Experimental results

Experiments find that BaCrO4 (Pnma, at room temperature, by nuclear magnetic resonance, on a powder, for Cr) has a field gradient asymmetry of 0.16.